trigonal Cs3BiP2O8 (P-3m1) was studied in r2SCAN shifted to the HSE06 gap, where its zero-frequency electronic refractive index equals 1.74, its electronic contribution to the dielectric constant equals 3.02, its index of refraction n for 589 nm light equals 1.76, its birefringence in the long-wavelength limit equals 0.013, its birefringence at 589 nm equals 0.013 and its Abbe value equals 46.
Within r2SCAN meta-GGA, monoclinic IrPdLi4O6 (C2) is found to have a hole eff. mass (b direction) of 2.9 mₑ, a hole effective mass at 16° from the normal to the bc plane of 3.3 mₑ and a hole effective mass at 16° from the c axis of 8.8 mₑ.
rhombohedral TlLaS2 (R-3m) (on the lattice of LaTlSe2) was studied in DFT-LDA, where its electron effective mass equals 0.82 mₑ.
orthorhombic Sn5Ca (Immm) was studied in r2SCAN meta-GGA, where its abs. cross section per particle volume (small sphere in water, 400–700 nm) equals 9.9 μm²/μm³ and its abs. cross section per particle volume (small sphere in water, 700–1350 nm) equals 2.2 μm²/μm³.
α′-Ag3In (Pm-3m) was studied in r2SCAN meta-GGA, where its modulus of rigidity (G) equals 18.8 GPa, its Young modulus equals 52.8 GPa, its negative ratio of transverse to axial strain equals 0.40, its density ρ equals 9.92 g/cm³, its bulk modulus B equals 91.7 GPa and its universal elastic anisotropy index equals 7.0. Experiment gives Ag3In (alloy, P63/mmc) a Young's modulus of 82.3 GPa (303 K, nanoindentation).
Se on O's site in BiCuOSe (P4/nmm) (in the growth that favours it most) was studied in r2SCAN with HSE06 band edges, where its energy of formation for net charge 0 with the electron chemical potential at the VBM equals 2.46 eV.
Within r2SCAN meta-GGA, MgHgS2 (Pmc21) is found to have a highest polar longitudinal optical phonon frequency of 385 1/cm.
The Zr_Sc defect in spinel Sc2MgSe4 (in the growth that favours it most) was studied in r2SCAN with HSE06 band edges, where its defect formation energy with EF halfway between the VBM and CBM equals -0.29 eV.